According to r2SCAN+rVV10, Rb2Tb2ZrS6 (C2/m) (remark: 4f levels left out) has a ΔE_hull of 0.0 meV/atom and a D_calc of 4.15 g/cc. According to r2SCAN, rubidium beryllium sulfide (Rb₂Be₃S₄) (Ibam) has a ΔE_hull of 0.0 meV/atom, a cohesive energy Ec of 4.05 eV per atom and a D_calc of 3.00 g/cc. At the r2SCAN+rVV10 level, tetragonal AlInAs₂(112) [zincblende (110)] grown on tetragonal CuInSe₂(110), coincidence cell 2 (remark: not checked against measurements) shows a ΔEv (AlInAs₂ relative to CuInSe₂) of -0.24 eV and a ΔEc (AlInAs₂ relative to CuInSe₂) of 0.88 eV. At the HSE06 level, KCs₂BP₂ (C2/m) shows a calculated band gap of 2.58 eV. According to r2SCAN shifted to the HSE06 gap, beryllium indium aluminum sulfide (BeInAlS₄) (I4̄) has a direct absorption edge (α = 1 μm⁻¹) of 3.48 eV, a calculated absorption onset relative to the band gap of 0.05 eV, a direct absorption edge (α = 10 μm⁻¹) of 4.22 eV, an α at 589 nm (direct transitions only) of 0.00 per μm and a limiting efficiency of a 0.5-micrometre-thick solar cell based on the direct absorption spectrum of 1.3 %. According to r2SCAN, the (101) surface of SrMn2As2 (I4/mmm) (ending in As over Mn) has an out-of-plane displacement of outer arsenic atoms (positive away from the slab centre) of -0.03 Å. According to r2SCAN+D3(BJ)-ATM, barium strontium chloride (Ba₂SrCl₆) (P6̄2m) has a lowest optical phonon frequency at Γ (imaginary shown as negative) of 57.23 1/cm, a ⟨ε∞⟩ of 3.125, a polarization-averaged long-wavelength refractive index of 1.768 and a ne − no of -0.028. According to Boltzmann equation in PET-MAD, on a structure that the potential relaxed and DFT didn't, ZnSrOSe (P6₃mc) (temperature: 300) has a direction-averaged lattice thermal conductivity at 300 K from the phonon BTE with a machine-learning interatomic potential of 5.13 W/m-K, a maximum directional lattice thermal conductivity κ_lat at T = 300 K (BTE with MLIP force constants) of 5.94 W/m-K, a lattice thermal conductivity along the least conductive direction at 300 K (BTE, machine-learned potential) of 3.50 W/m-K, a κL,max/κL,min at 300 K (MLIP, BTE) of 1.70, a directionally averaged lattice thermal conductivity κL of the isotopically pure crystal at 300 K from the phonon BTE with an ML potential of 5.23 W/m-K and an average phonon broadening relative to mode frequency at 300 K from the BTE with a machine-learning force field of 1.32 %. According to r2SCAN, Si-III (4.5 GPa) has a unit-cell edge length a of 6.546 Å, a D_calc of 2.660 g/cc, a mean nearest-neighbour (NN) spacing of 2.306 Å, a shortest Si nearest-neighbour distance of 2.306 Å, a distance from silicon to the furthest atom in its first coordination sphere of 2.354 Å and a ΔV/V of -4.311 %. In experiments on Si (Si-III (gamma), cubic, Ia-3), the density is 2.559 g/cm³ (metastable, after pressure release). In experiments on Si (dense form, cubic, Ia-3) at ambient pressure, a = 6.64 Å. According to r2SCAN+rVV10 with HSE06 band edges, X₁-La₂SiO₅(010) with an orthorhombic Nb₂B₃(010) overlayer, coincidence cell 2 (remark: this method failed a lab check: a barrier's change between two metals on one substrate) has an n-type SBH of 1.47 eV and a p-type SBH of 4.77 eV. According to r2SCAN, AgNbO3 (P21/c) has a total magnetic moment per atom of 0.00 μB/atom. At the r2SCAN+rVV10 level, P-3m1 CaI2(0001) on P-3m1 BaMg2P2(0001), fit 2 shows an interfacial work of separation of 0.215 J m-2, a minimum interfacial distance of 3.31 Å and a potential step due to the interface dipole of -0.326 eV. According to r2SCAN, Mg2Mo3O8 (P63mc) has a volume per atom of 11.4 A^3/atom. As measured, Mg2Mo3O8 (P63mc) has a volume of 10.93 Å³/atom (293 K, diffraction). At the r2SCAN+rVV10 level, SnTl₂GeCl₆ (Cm) shows an average electron effective mass of 1.20 m_e. According to r2SCAN, lanthanum nickel palladium boride (LaNi₃PdB) (P6/mmm) has a CIELAB lightness L* of 80, an a* value of -5, a colour coordinate b* of 3 and a chroma C* of 6. According to r2SCAN, the Hf-Cu-Au-Al compound Hf₃CuAu₂Al₃ (P6̄2m) has a bare Drude plasma energy of 2.08 eV, a minimum Drude plasma frequency over polarization directions of 1.99 eV, an energy of the lowest-lying plasmon of 15.76 eV, a solar absorptivity of the opaque material of 43 %, a T_vis of a 10 nm film of 19 % and a hyperbolic bandwidth of 0.00 eV. At the r2SCAN+rVV10 level, Bi₂Tl₃SbTe₆ (C2/m) shows a ΔE_hull of 1 meV/atom, a cohesive energy Ec of 2.81 eV per atom, a D_calc of 7.76 g/cc and a ΔHf (incl. SOC) of -0.247 eV per atom. According to r2SCAN, the Mn-Pd compound Mn₂Pd₃ (I4/mmm) has a rigidity modulus of 63.1 GPa, an elastic modulus of 166 GPa, a lateral contraction ratio ν of 0.31, a D_calc of 9.65 g/cc, an inverse volume compressibility of 147 GPa and a universal elastic anisotropy (AU) of 1.0. According to r2SCAN+rVV10, thallium strontium iodide (Tl₂SrI₈) (C2/m) has a ΔEf of -0.72 eV per atom. At the r2SCAN level, NbO/AlN(0001̄) shows an areal energy density of the interface of 0.12 J m-2. According to r2SCAN+U, strontium lanthanum titanium oxide (Sr₂LaTi₂O₇) (Cm) has a 4d-projected local density of states at the Fermi level per eV per strontium atom of 0.007, a 5d-projected local density of states at the Fermi level per eV per lanthanum atom of 0.018, a 4f-projected local density of states at the Fermi level per eV per lanthanum atom of 0.017, a 3d-projected local density of states at the Fermi level per eV per titanium atom of 0.28 and a 2p-projected local density of states at the Fermi level per eV per oxygen atom of 0.011. According to r2SCAN, Li4Ho3TmS8 (R-3m) has an ab-plane hole mass of 2.1 m_e and a hole effective mass along the c axis of 0.45 m_e. According to r2SCAN, RbCuCdO2 (P2/c) has a VB1–VB2 splitting of 0.00 eV. According to r2SCAN, the Ti-Cr-Mn compound TiCr₆Mn₂ (C2/m) has a volume per atom of 13.5 A^3/atom.